Simulation summary

Calculations on Cu-site Mg (Mg_Cu) in orthorhombic CuAgS in Pnma with HSE06 hybrid DFT (remark: further charges may be stable) yield a (+1/-1) thermodynamic transition level above the valence band edge of 1.09 eV and a (+1/-1) thermodynamic transition level below the conduction band edge of 0.13 eV. With r2SCAN meta-GGA, we obtain for rhombohedral Sr in R-3m a resistivity–mean free path product along the worst axis of 47.8 ×10⁻¹⁶ Ω m² and a transport spin polarisation of 34 %. Calculations on tetragonal Sn2V5Ti in P-4m2 with r2SCAN meta-GGA (remark: metallic, and in good metals electrons carry most of the heat) yield a bulk-to-shear modulus ratio of 1.88, a longitudinal wave speed c_L of 5.37 km/s, a shear sound velocity of 3.00 km/s, an average acoustic velocity of 3.34 km/s, a θ_D of 392 K and a minimum lattice contribution to the thermal conductivity of 0.99 W/m-K. Calculations on monoclinic AuAsO2 in C2 (calculated at 600 K) with r2SCAN+rVV10 yield a 50% thermal conductivity accumulation frequency of 38 cm-1 and a 90% thermal conductivity accumulation frequency of 229 cm-1. With r2SCAN meta-GGA, we obtain for hexagonal CuHf6P2 in P-62m a resistivity–mean free path product along the worst axis of 31.4 ×10⁻¹⁶ Ω m². With r2SCAN meta-GGA, we obtain for monoclinic ThCdRb2O4 in P2/m an effective mass of electrons along the crystallographic b axis of 0.34 m₀, an electron effective mass in a direction tilted 6 degrees from the a axis of 0.37 m₀ and an electron effective mass along a direction 6° from the reciprocal axis c* of 0.45 m₀. With r2SCAN meta-GGA, we obtain for orthorhombic AuAg3Sr in Cmcm a bare plasma frequency ω_pl of 4.88 eV, a root-mean-square Fermi velocity of 7.25 ×10⁵ m/s, a product of electrical resistivity ρ and carrier mean free path λ of 16.5 ×10⁻¹⁶ Ω m², a minimum unscreened plasma frequency of 4.68 eV, a ħω_p (max) of 5.24 eV and a product of resistivity and electron mean free path along the most favourable axis of 13.6 ×10⁻¹⁶ Ω m². Calculations on O on As's site in RbGe3As3 in Pnma (site 4c at 0.12 0.25 0.42) with r2SCAN+rVV10 with HSE06 band edges (remark: further charges may be stable) yield a PL band width W(300 K) for electron capture by the +1 state of 0.22 eV. With r2SCAN+rVV10, we obtain for the fcc Pt(111)/orthorhombic Fe3Al2Si4(010) interface an ideal work of separation of 4.76 J/m2, a shortest film–substrate distance of 2.29 angstrom and a CPD of 0.764 eV. Calculations on monoclinic Y4GeSbTe2 in P2/m with r2SCAN+rVV10 yield a bulk modulus of 66 GPa. With DFT (PBEsol), we obtain for rhombohedral FeSe in R-3m an atomic volume of 15.5 Å^3/atom. Experiment gives FeSe (P4/nmm) a volume of 19.68 Å³/atom (293 K, diffraction). With r2SCAN meta-GGA, we obtain for Sr2RhAgC in P4/mmm a heat of formation of -0.19 eV per atom. Calculations on copper dissolved at low concentration in tetragonal Nb4N5 in I4/m with r2SCAN meta-GGA (remark: it replaces Nb; with a chemical potential of -2.73 eV for the replaced atom) yield a solution energy relative to the elemental solute of 1.28 eV. Calculations on electrons as charge carriers in rhombohedral BiAlCdTe in R3m with HSE06+SOC yield a highest power factor normalised by the relaxation time at room temperature with a Seebeck coefficient of magnitude no less than 100 microvolts per K of 0.52 ×10¹⁰ W/(m K² s), a highest power factor normalised by the relaxation time at 600 K with a Seebeck coefficient of magnitude no less than 100 microvolts per K of 1.4 ×10¹⁰ W/(m K² s) and a highest power factor normalised by the relaxation time at 900 K with a Seebeck coefficient of magnitude no less than 100 microvolts per K of 3.8 ×10¹⁰ W/(m K² s). With r2SCAN meta-GGA, we obtain for hexagonal AlHf4C2S in P-6m2 a plasma frequency along the a axis of 3.6 eV and a c-axis plasma frequency of 1.9 eV. With r2SCAN meta-GGA, we obtain for tetragonal Al3ZnAc in I4mm an unscreened Drude plasma frequency ħω_p of 3.66 eV, an unscreened plasma energy (minimum over polarisation directions) of 2.97 eV, a lowest-energy plasmon of 13.35 eV, a solar absorptance α_s (opaque) of 37 %, a daylight transmission at 10 nm thickness of 14 % and a width of the photon-energy range with hyperbolic dispersion of 0.00 eV. With r2SCAN+rVV10, we obtain for the orthorhombic KNbO3(100)/cubic PbS(100) interface an ideal work of separation of 0.40 J/m2, a shortest film–substrate distance of 2.63 angstrom and an interface dipole potential step ΔV of -1.59 eV. With HSE06 hybrid DFT, we obtain for monoclinic CoBaTeO6 in C2 a magnitude of the largest Co magnetic moment within atomic spheres of 0.96 μB. Calculations on rhombohedral MgBa2C6O6N6 in R-3 with GW (G₀W₀@r2SCAN) yield a computed E_g^dir of 6.83 eV, a spectral weight of the quasiparticle peak at the VBM of 0.79, a renormalisation factor Z at the conduction-band minimum of 0.82, a computed band gap with SOC of 6.83 eV and a computed smallest direct gap including spin–orbit coupling (SOC) of 6.83 eV. With r2SCAN meta-GGA, we obtain for orthorhombic AuPt2Ba2 in Immm an Im ε_inter at ħω = 3 eV of 9.6 and an Im ε_inter at ħω = 5 eV of 6.9. Calculations on Sr2Ir2CuSi3 in Amm2 with r2SCAN meta-GGA yield an optical dielectric constant (real part, 633 nm) of 1.7 and an imaginary part of the dielectric function at 633 nm of 15. Calculations on rhombohedral ULa3Tl3S8 in R-3m with r2SCAN+rVV10 shifted to the HSE06 gap yield a computed excess of the optical onset over the energy gap of 0.17 eV, an E_onset (direct absorption, α = 10/μm) of 4.49 eV, an α at 589 nm (direct transitions only) of 0.00 per μm and an ideal solar cell efficiency η (thickness L = 0.5 μm, direct absorption) of 4.3 %. With r2SCAN with HSE06 band edges, we obtain for O-site Cl (Cl_O) in tetragonal BiAg3O3 in I41 (8b (0.04, 0.28, 0.65), μ_i set by the competing phases the host would decompose into) (remark: further charges may be stable) a formation energy with the Fermi level at midgap of 1.78 eV. With r2SCAN meta-GGA, we obtain for monoclinic Al3V2Ti4C3 in C2/c a bulk modulus of 159 GPa.